Simulation summary

r2SCAN gives Th2Tl (space group I4/mcm) a phonon energy at 50% accumulation of the 77 K electrical resistivity of 6.8 meV. r2SCAN predicts that the (001) surface of NbRhIr2 (space group P4/mmm) (ending in NbRh over 2 Ir and, on the other side, ending in 2 Ir over NbRh) has a surface energy averaged over both terminations of 3.24 J m⁻² and a mean surface stress (f_xx + f_yy)/2 (tension positive) of 3.0 N/m. r2SCAN and PBEsol+U predicts that Sr6Fe(CN2)2N3 (space group P2_12_12) has an elastic constant C44 of 22.0 GPa, an elastic constant C55 of 27.1 GPa and an elastic constant C66 of 31.0 GPa. r2SCAN with HSE06 band edges gives a F-on-O substitution (F_O) in epsilon-silver vanadium oxide (space group C2/m) (site multiplicity 4, Wyckoff letter i, coordinates 0.18, 0, 0.02) (remark: further charges may be stable) a transition level ε(+1/0) measured from the VBM of 1.71 eV. r2SCAN+U predicts that Ca2ScWO6 (space group C2/m) has a principal component of the electric field gradient at the calcium site of -1.99 ×10²¹ V/m², an electric field gradient asymmetry η at the calcium nucleus of 0.32, a size of the Ca NMR quadrupolar coupling C_Q of 1.96 MHz, a maximum calcium nuclear quadrupole resonance (NQR) frequency of 0.416 MHz, a principal component of the electric field gradient at the scandium site of 2.90 ×10²¹ V/m² and an electric field gradient asymmetry η at the scandium nucleus of 0.42. ensemble Monte Carlo (on r2SCAN's valleys corrected by HSE06) gives Mg2ZnAs2 (space group P3m1) (remark: with couplings borrowed from higher states) an average electron velocity over the first 50 nm at 100 kV/cm of 1.35 10⁷ cm/s and an electron drift velocity v_d at E = 100 kV/cm of 0.99 10⁷ cm/s. HSE06 predicts that KZnSb (space group P6_3/mmc) has a computed energy band gap of 1.25 eV. r2SCAN gives ScPt2Zn3 (space group P6/mmm) a reflectivity for light of wavelength 450 nm of 45 %, a reflectivity for light of wavelength 550 nm of 41 %, a reflectivity for light of wavelength 633 nm of 59 % and a reflectivity for light of wavelength 650 nm of 61 %. r2SCAN predicts that Nb3Mo3SnGe (space group R3) has an elastic stiffness constant C33 of 331.5 GPa, an elastic stiffness constant C44 of 118.7 GPa, an isotropic Poisson ratio (VRH) of 0.282, a longitudinal wave speed c_L in a polycrystal of 6.116 km/s, an isotropic aggregate V_S of 3.372 km/s and an elastic Debye temperature θ_D of 437.5 K. PBEsol gives CsAgC2 (space group P4/mmm) (remark: without LO-TO splitting) a highest optical phonon frequency at Γ of 1976 cm-1. In the lab, CsAgC2 (P42/mmc) shows a highest zone-centre phonon of 1965 cm⁻¹ (powder, Raman). r2SCAN predicts that L12 Pt3In (space group Pm-3m) (at 300 K) has a median free path of the heat carriers of 12 nm, a v_median of heat-carrying phonons of 1.7 km/s and a median τ_ph (heat carriers) of 6.8 ps. r2SCAN gives Ca2Rh (space group C2/m) an imaginary part of the dielectric constant due to interband transitions at 3 eV of 9.2 and an imaginary part of the dielectric constant due to interband transitions at 5 eV of 3.2. GFN1-xTB (tight binding) predicts that Ga5InN6 (space group Pmm2) has an elastic Debye temperature θ_D of 410.0 K. r2SCAN gives Au8Zn3Ga2 (space group Cmmm) an unscreened Drude plasma frequency ħω_p of 6.98 eV, a smallest eigenvalue of the unscreened plasma frequency tensor of 6.75 eV, a negative of the ratio of the real to the imaginary part of the permittivity at 633 nm of 2.9, a solar absorptance of an opaque sample of 16 %, a visible light transmittance of a 10 nm film of 35 % and a hyperbolic window width of 0.00 eV. PBEsol predicts that a neutral Cu-on-Zn antisite defect (Cu_Zn) (site 3 of 3) in MgLa2Cu3Zn4 (space group P-4m2) (periodic cell with 30 atoms) has an electronic density of states near the Fermi level (within about 0.4 eV) of 0.685 states/eV per atom. r2SCAN gives BaCaZn2Ge2 (space group P-3m1) a plasma energy ħω_p of 1.54 eV, a Fermi velocity v_F (rms) of 3.58 ×10⁵ m/s, a product of resistivity and mean free path of 90.3 ×10⁻¹⁶ Ω m², a plasma frequency along the direction where it is lowest of 0.87 eV, a max. plasma freq. of 1.78 eV and an electrical resistivity times electron mean free path (ρ·λ) for transport along the best axis of 70.8 ×10⁻¹⁶ Ω m². r2SCAN predicts that IrAu2Sn4 (space group C2/m) (remark: metallic, and in good metals electrons carry most of the heat) has a bulk/shear modulus ratio of 2.83, a longitudinal acoustic velocity of 3.54 km/s, a transverse sound velocity of 1.73 km/s, a mean acoustic wave velocity of 1.95 km/s, a θ_D of 205 K and a glass limit of κ_lat of 0.49 W/(m·K). HSE06 gives B6TeO12 (space group R-3) a computed energy band gap of 5.96 eV. r2SCAN predicts that KScHBP2O9 (space group P-1) has a bulk/shear modulus ratio of 1.74, a longitudinal acoustic velocity of 6.06 km/s, a transverse sound velocity of 3.45 km/s, a mean acoustic wave velocity of 3.84 km/s, a θ_D of 499 K and a glass limit of κ_lat of 1.4 W/(m·K). r2SCAN+rVV10 gives Sn2TeSe2 (space group Immm) a ρλ figure of merit along the worst transport axis of 32.6 ×10⁻¹⁶ Ω m². r2SCAN+U predicts that Li2NiCl4 (space group Cmmm) has a formation enthalpy of -1.62 eV atom⁻¹. r2SCAN predicts that the (011) facet of SrRh2O4 (space group Pmmn) (top layer a half layer of Rh, then 2 O and Sr, from the bulk band edges) has a VBM depth below vacuum of 4.57 eV. rMS-RPBEl gives a neutral Xe interstitial (Xe_i) in W2N (ditungsten nitride) (space group P6_3/mmc) (periodic cell with 24 atoms) an electronic density of states near the Fermi level (within about 0.4 eV) of 0.388 states/eV per atom. r2SCAN with HSE06 band edges gives Sm on Mg's site in Mg2GeO4 (space group Imma) (site 4e at 0 0.25 0.64, in the growth that favours it most) a formation energy for E_F in the middle of the band gap of 0.87 eV. r2SCAN with HSE06 band edges predicts that a Li-on-Zn substitution (Li_Zn) in Sr2ZnO3 (space group Pnma) (in the growth limit that most favours this defect) has a formation energy for E_F in the middle of the band gap of -0.21 eV. r2SCAN predicts that a neutral O vacancy defect (Vac_O) in LaZn3AlTi3O12 (space group R-3) (oxygen chemical potential at its upper limit) has an E_f of 5.65 eV. r2SCAN gives Cu2AgAu2 (space group P4/mbm) a ρλ figure of merit along the worst transport axis of 15.5 ×10⁻¹⁶ Ω m². r2SCAN+rVV10 with HSE06 band edges gives a Cl-on-O substitution (Cl_O) in Sn(IO3)4 (tin(IV) iodate) (space group P-1) (site multiplicity 2, Wyckoff letter i, coordinates 0.27, 0.14, 0.55) a transition level ε(+1/-1) measured from the VBM of 2.57 eV and a transition level ε(+1/-1) measured down from the CBM of 1.64 eV. r2SCAN predicts that PdCuAg (space group Cmcm) has a ρλ figure of merit along the worst transport axis of 13.8 ×10⁻¹⁶ Ω m². HSE06 gives interstitial Cl (Cl_i) diffusion in InGaAs2 (ordered zinc-blende, q = +1) (remark: not checked against measurements) an E_m in the (0 0 1) plane of 1.21 eV. r2SCAN predicts that KInOS (space group I2_12_12_1) has a cell volume per atom of 23.3 Å³ per atom. r2SCAN gives the 119Sn Mössbauer spectrum of CoSc2SnO6 (space group R3) an isomer shift (IS) at the Sn site relative to CaSnO3 or SnO2 of 0.23 mm/s, a Mössbauer quadrupole splitting of tin of -0.23 mm/s, a principal component of the electric field gradient at the tin site of 2.73 ×10²¹ V/m² and an electric field gradient asymmetry η at the tin nucleus of 0.00.